DFT results

1. hexagonal Zn3Mg3Ca2Ge3 (P-62m): DFT-r2SCAN electron occupation of the 3d subshell per zinc atom 10, mean energy of the filled zinc 3d states measured from the Fermi level -7.45 eV, electron occupation of the 4s subshell per germanium atom 1.7, mean energy of the filled germanium 4s states measured from the Fermi level -8.50 eV, electron occupation of the 4p subshell per germanium atom 4.3, mean energy of the filled germanium 4p states measured from the Fermi level -2.33 eV
2. cubic Hf3LiN4 (Pm-3m): DFT-r2SCAN current spin polarization (I_maj − I_min)/(I_maj + I_min) 0.00 %, lowest plasma frequency ω_p along any direction 5.34 eV, free-carrier plasma frequency along the direction where it is highest 5.34 eV, ρλ 17.7 10⁻¹⁶ Ω m², best-axis resistivity scaling figure of merit ρ_0 × λ 17.7 10⁻¹⁶ Ω m², ρλ along the worst axis 17.7 10⁻¹⁶ Ω m²
3. HfRh5Zn4 (P4/mmm): DFT-r2SCAN partial DOS of Hf 5d states at E_F per eV and Hf atom 0.24, partial DOS of Rh 4d states at E_F per eV and Rh atom 0.49, partial DOS of Zn 3d states at E_F per eV and Zn atom 0.016
4. cubic TaAu3Te4 (P-43m), at the lattice parameters of Ag3TaTe4: DFT-HSE06 theoretical direct band gap 2.020 eV
5. monoclinic IrLa6Se3S2 (C2/m): r2SCAN+rVV10 ε_1 at 633 nm 0.80, imaginary part of the relative permittivity at 633 nm 3.0
6. cubic FeLuSr2O6 (Fm-3m): r2SCAN+U energy above the ground-state hull 33 meV/atom, ρ 6.60 g/cm3
7. Ni4SbAs (Imma): DFT-r2SCAN g(E_F) 0.62 per eV per atom
8. orthorhombic GaHf3 (Cmcm): DFT-r2SCAN electron occupation of the 5d subshell per hafnium atom 3.0, mean energy of the filled hafnium 5d states measured from the Fermi level -1.55 eV, electron occupation of the 4s subshell per gallium atom 1.1, mean energy of the filled gallium 4s states measured from the Fermi level -6.73 eV, electron occupation of the 4p subshell per gallium atom 2.5, mean energy of the filled gallium 4p states measured from the Fermi level -2.47 eV
9. monoclinic Pd5Sb2Se2 (C2/m): DFT-r2SCAN g(E_F) 0.42 per eV per atom
10. Mg2CdZnO4 (P4mm), -1.5% biaxial strain in the (001) plane: DFT-r2SCAN strain along the (001) plane normal 2.754 %
11. Al2H3F3 (R32): DFT-r2SCAN shear modulus G 56 GPa, modulus of elasticity 115 GPa
12. CaLaRhGa (Amm2): DFT-r2SCAN (remark: metallic, and in good metals electrons carry most of the heat) ratio of bulk to shear moduli (K/G) 2.55, compressional wave velocity 3.76 km s⁻¹, S-wave velocity V_S 1.91 km s⁻¹, mean sound velocity v_m 2.14 km s⁻¹, Debye temperature 218 K, κ_L,min 0.49 W/mK
13. Ca2ScTaO6 (I4/m): DFT-PBEsol heat of formation -3.2 eV/atom
14. Fe4CoIr (C2/m): DFT-r2SCAN μ_Co 2.01 μ_B, μ_Ir 0.82 μ_B
15. monoclinic Zn3SeS2 (Cc), interstitial S, optimal growth conditions for forming the defect: r2SCAN with HSE06 band edges formation energy for E_F in the middle of the band gap 2.70 eV
16. monoclinic Ca5SrS6 (C2/m): DFT-r2SCAN volume per atom 24 Å³ per atom
17. ZrW2(110)/Ag2F(01-11): r2SCAN+rVV10 interface separation energy 3.25 J/m², shortest distance across the interface 2.10 Å, contact potential difference -0.368 eV
18. NiMoO4 (P21/c): DFT-HSE06 largest magnitude of the magnetisation integrated over one Ni-centred atomic sphere 1.72 μ_B [expt.: NiMoO4 (C2/m): ordered moment 1.45 μB (for Ni, 1.5 K, neutron powder diffraction)]
19. monoclinic Fe2Yb2LiN3 (C2/c): DFT-r2SCAN ρλ figure of merit along the worst transport axis 296 ×10⁻¹⁶ Ω m²
20. B4 ZnO, Al atom occupying a Zn lattice site paired with the H interstitial: DFT-HSE06 (remark: shallow levels aren't counted) most favorable charge state for all E_F from VBM to CBM 2 e
21. monoclinic YSrO4 (Cm): DFT-r2SCAN compression modulus 88 GPa
22. orthorhombic PtPdCo2Ge2 (Amm2): DFT-PBEsol heat of formation -0.2 eV/atom
23. CeOs4P12 (Im-3): AM05 heat of formation -0.7 eV/atom
24. rhombohedral NbFeBiSrO6 (R3): DFT-HSE06 magnetization M 0.4 μB per atom
25. orthorhombic Ga3AuPd (Immm): DFT-r2SCAN 400–700 nm absorption cross section per volume of a sphere in water in the small-particle limit 13 μm²/μm³, 700–1350 nm absorption cross section per volume of a sphere in water in the small-particle limit 2.7 μm²/μm³
26. monoclinic CuLiCO3 (P21/c), hole self-trapping: DFT-r2SCAN E_ST 0.42 eV, level position above the VBM 0.95 eV, lattice deformation energy 0.53 eV
27. rhombohedral Cu3NiMg2 (10-11) (R-3m), outermost layer a half layer of Cu, subsurface Mg: DFT-r2SCAN mean in-plane tensile surface stress 1.5 N/m
28. triclinic WTe3O12 (P-1): r2SCAN+rVV10 volume per atom 12 Å³ per atom
29. orthorhombic SnZn2SiN4 (Pmn21), N-site vacancy, Wyckoff 2a, (x, y, z) = (0, 0.68, 0.33), μ_i fixed by the compound's decomposition products: r2SCAN with HSE06 band edges formation energy for E_F in the middle of the band gap 1.73 eV
30. orthorhombic InAg2Ge (Pmma): DFT-r2SCAN E_compound − E_competing phases 126 meV/atom, E_coh 2.92 eV/atom, density of states at the Fermi level 0.31 per eV per atom
31. CaF2(110)/HgCdTe2(112) [zincblende (110)] heterojunction, lattice match 2: r2SCAN+rVV10 with HSE06 band edges E_v(film) - E_v(substrate) -5.41 eV, E_c(film) - E_c(substrate) 3.65 eV
32. LiF(100)/WS2(0001): r2SCAN+rVV10 interface separation energy 0.301 J/m², shortest distance across the interface 2.90 Å, interface dipole Δ 0.107 eV